Calculated properties

Na2HgSe2 (space group I4/mmm), (110) surface, 9.0 Å film by GGA-PBEsol → surface ionization energy 5.04 eV
tetragonal V2ZnK2O7 (space group P42/mnm, No. 136), (001)-oriented surface by r²SCAN+U → surface ionization energy 4.44 eV
Sb2Se3 (space group P21/m), (010) surface, 6.0 Å film by r²SCAN → surface ionization energy 6.00 eV; vs expt.: Sb2Se3 (orthorhombic, Pbnm setting, Pnma): surface ionisation energy = 5.13 eV ((100) face, XPS valence band edge and secondary electron cut-off)
KTe (space group P6<sub>3</sub>/mmc), (11-20) facet, 5.6 Å film by HSE → surface ionization energy 3.81 eV
Ti<sub>8</sub>SrBa<sub>7</sub>O<sub>24</sub> (space group I4mm), (1 1 0) facet, outermost layer a half-occupied layer of O, subsurface Ba<sub>3</sub>SrTi<sub>4</sub>O<sub>4</sub>, from the bulk band edges by r²SCAN → surface ionization energy 6.21 eV
Re<sub>2</sub>NiO<sub>8</sub> (space group C2/m), (0 0 1) facet, outermost layer O, subsurface Re, from the bulk band edges by r²SCAN+U+rVV10 → surface ionization energy 8.81 eV
BaSr2PN (space group P63/mmc), (10-10) surface by r²SCAN → surface ionization energy 2.31 eV
IrBiO4, (001) film, about 7 Å thick (on the ordered crystal's own axes), with As for the outermost Bi by r²SCAN → ionization energy 6.07 eV
monoclinic Al<sub>2</sub>SrO<sub>4</sub>, (0 0 1) facet, outermost layer SrO, subsurface SrO, from the bulk band edges by r²SCAN → surface ionization energy 5.77 eV
Rb<sub>2</sub>S<sub>3</sub> (space group Cmc2<sub>1</sub>), (1 1 0) facet, outermost layer Rb, subsurface S and S, from the bulk band edges by HSE → surface ionization energy 4.21 eV
CuCa<sub>5</sub>O<sub>6</sub> (space group C2/m), (1 3 1) facet, outermost layer CuCa5O6, subsurface CuCa5O6, from the bulk band edges by HSE → surface ionization energy 4.82 eV
CdV<sub>2</sub>Br<sub>6</sub>, freestanding sheet by HSE06+SOC → ionization energy 6.48 eV